First-principles data

defect chalcopyrite cadmium indium telluride by r2SCAN and r2SCAN+rVV10 => static dielectric constant κ 12
K2AgRhF6 (Fm-3m) by DFT-PBEsol => formation energy per atom -2.0 eV/atom
Cu₄Ag₃Au₂ (C2/m) by DFT-r2SCAN => formation energy per atom 0.0 eV/atom
NbSe₂ (0001)/HfRu (111) by r2SCAN+rVV10 => ideal work of separation (W_sep) 2.55 J/m^2, shortest film–substrate distance 2.42 Å, CPD 1.57 eV
CrSbO4 (I41md) by r2SCAN+U => net spin moment 0.0 μB/atom
Mg (0001)/ZrS (001) by r2SCAN+rVV10 => ideal work of separation (W_sep) 0.668 J/m^2, shortest film–substrate distance 2.68 Å, CPD 0.460 eV
elpasolite K₂NaFeF₆ by r2SCAN+U => separation of the two highest valence bands in the VBM spin channel 0.00 eV
TiMnCoSi (F4̄3m), T/K = 600 by DFT-r2SCAN => phonon thermal conductivity 26 W m-1 K-1, lattice thermal conductivity without isotope scattering 27 W m-1 K-1, lattice thermal conductivity κL for 100 nm grains 20 W m-1 K-1, lattice thermal diffusivity 7.5 mm²/s, constant-volume heat capacity 3.48 MJ/(m³ K), anharmonic phonon linewidth as a percentage of phonon frequency (weighted by heat capacity) 0.44
Sc6RuZn5 (Cmmm) by DFT-r2SCAN => real part of the dielectric function at 633 nm 3.5, imaginary permittivity ε″ at 633 nm 17
MgCu₂Sn (P4/mmm) by DFT-PBEsol => V/N 16 Å³ per atom
Ba₂IrPdIn₄ (Amm2) by DFT-r2SCAN => real part of the dielectric function at 633 nm -3.5, imaginary permittivity ε″ at 633 nm 14
DyCuOSe (P4/nmm) by r2SCAN + SOC => intrinsic Seebeck coefficient at 900 K with DOS scattering -914 μV K⁻¹
ordered Mg₀.₇₅Hg₀.₂₅S(1 1 0) surface (P4̄3m), outermost layer Mg₂S₂, subsurface MgHgS₂, from the bulk band edges by DFT-HSE06 => surface electron affinity 3.8 eV
TaMo₂Se₂Te₄ (P3m1) by BEEF-vdW => formation energy per atom -0.4 eV/atom
Ti₃Rh₂Pt₂ (C2/m) by DFT-HSE06 => electronic DOS in a window of about ±0.4 eV centered on the Fermi energy 0.484 states/eV per atom
CrAlF6 (P4/mmm), spins up-up-down by WC => maximum spin magnetic moment on a single atom 2.694 μ_B, magnetic energy difference ΔE vs. the FM-start calculation -39.12 meV per Cr atom
Ti₆Bi₂P (P6̄2m) by DFT-r2SCAN => bulk modulus B 116 GPa
ZrTa2C3 (I4/mmm), neutral Zr vacancy, 30-atom cell by optB88-vdW => electronic DOS in a window of about ±0.4 eV centered on the Fermi energy 0.272 states/eV per atom
Sc₅AgGa₄ (P4/mmm) by DFT-r2SCAN => elastic stiffness constant C11 107 GPa, elastic stiffness constant C12 69.4 GPa, elastic stiffness constant C13 77.8 GPa, elastic stiffness constant C33 103 GPa, elastic stiffness constant C44 70.5 GPa, elastic stiffness constant C66 65.5 GPa
Mg₃BiSb(101̄1) surface (P3m1), outermost layer Mg, subsurface Sb, from the bulk band edges by r2SCAN+rVV10 => VBM depth below vacuum 3.6 eV
Ti₃FeAl₃Ge₂ (P6̄2m) by DFT-r2SCAN => elastic stiffness constant C11 216 GPa, elastic stiffness constant C12 90.0 GPa, elastic stiffness constant C13 76.3 GPa, elastic stiffness constant C33 208 GPa, elastic stiffness constant C44 97.9 GPa
neodymium orthoferrite (NdFeO₃) by rVV10 (remark: 4f moments left out) => spin magnetic moment μS on the iron atom 3.52 μ_B [observed: ordered moment 4.57 μB (for Fe, 43 K, neutron powder diffraction)]
NbPd₃ (001)/Mg₂NF (001) by r2SCAN+rVV10 => shortest film–substrate distance 2.14 Å, interface dipole Δ 2.55 eV
AuBr3 (P21/c) by DFT-HSE06 => calculated lowest direct bandgap 1.80 eV, calculated E_gap with SO coupling 1.56 eV
C15 TaV₂ (Fd3̄m) by DFT-r2SCAN => theoretical density 10.50 g cm⁻³, formation energy ΔEcp relative to the most competing phases 15 meV/atom, cohesive energy per atom 5.89 eV/atom, electronic density of states at the Fermi level N(EF) 1.72 per eV per atom
ordered Ba₅In₀.₅Ga₀.₅ (I4/mmm) by DFT-r2SCAN => theoretical density 3.840 g cm⁻³, mean nearest-neighbour (NN) spacing 3.939 Å, lattice parameter along the a axis 6.072 Å, lattice parameter c 36.55 Å, average bond length from Ga to its 8 closest atoms 3.584 Å, average bond length from In to its 8 closest atoms 3.584 Å
ordered Ga₀.₅Al₀.₅As (P3m1) by DFT-PBEsol => lowest ω_opt(Γ) (< 0 if imaginary) 61.88 cm⁻¹, orientation-averaged phonon thermal conductivity at room temperature 33.98 W m-1 K-1, in-plane (⊥ c) lattice thermal conductivity at room temperature 35.77 W m-1 K-1, directionally averaged lattice thermal conductivity at room temperature without isotope scattering 34.43 W m-1 K-1 [observed: Ga0.5Al0.5As (alloy, F-43m): thermal conductivity 11 W/(m K) (alloy)]
Y₃Pd₅ (Cmcm) by DFT-r2SCAN => ε2 at 3 eV excluding the intraband (Drude) term 12, ε2 at 5 eV excluding the intraband (Drude) term 7.7
PbMn₂OsO₈ (Cmmm) by r2SCAN+U => calculated E_gap with SO coupling 0.00 eV
Rb₂Zn₂AsP (P3̄m1), superlattice, 2/2 stacking by DFT-r2SCAN => bulk modulus B 38 GPa
NaC₉H₇O₇ (P1̄), under uniaxial strain of -1.5% in the [001] direction, other dimensions fixed by r2SCAN+D3(BJ) => lowest ω_opt(Γ) (< 0 if imaginary) 55.88 cm⁻¹, average electronic part of the relative permittivity 2.709, direction-averaged n(0) 1.646
Li2Lu2STe3 (C2) by DFT-PBEsol => bulk modulus B 26 GPa